Calculated properties

Task: estimate the r2SCAN+rVV10 result for rhombohedral La4GeS3 (#166).
Answer: mean atomic volume 26.8 Å³ per atom

Task: estimate the PET-MAD-S 1.6 (machine-learned potential) result for monoclinic CsRb2InBr4 (#10).
Answer: mean atomic volume 42.0 Å³ per atom

Task: estimate the PBEsol result for orthorhombic Y2Ag3Pt3P2 (#42).
Answer: mean atomic volume 17.9 Å³ per atom

Q: What does r²SCAN give for hexagonal Sc6RhTe2 (#189)?
A: The mean atomic volume is 22.0 Å³ per atom.
Experimentally, it has a volume of 22.00 Å³/atom (diffraction).

Task: estimate the PBEsol result for orthorhombic Zn3Se2Te (#25).
Answer: mean atomic volume 24.1 Å³ per atom

Task: estimate the PBEsol result for cubic CrFe4Pd (#216) (remark: doubtful).
Answer: mean atomic volume 11.8 Å³ per atom

Task: estimate the r2SCAN+rVV10 result for In2AsN (Pna21).
Answer: mean atomic volume 20.8 Å³ per atom

Q: What does r²SCAN give for orthorhombic Cu4Ge2Se3S3 (#25) ((2+2) SL)?
A: The mean atomic volume is 19.9 Å³ per atom.

Task: estimate the HSE06 result for tetragonal Ga5PSb4 (#82) (P = 3 GPa).
Answer: mean atomic volume 25.7 Å³ per atom

Q: What does HSEsol give for alpha′-Ga2S3 (#9)?
A: The mean atomic volume is 21.3 Å³ per atom.
Experiment gives it a volume of 21.34 Å³/atom (294 K, diffraction).

Q: What does EAM (force field) give for trigonal Au3Cu2 (#164) (+2.4% [11-20] uniaxial strain)?
A: The mean atomic volume is 16.0 Å³ per atom.

Task: estimate the r2SCAN+rVV10 result for orthorhombic Ba3AsP (#65).
Answer: mean atomic volume 38.3 Å³ per atom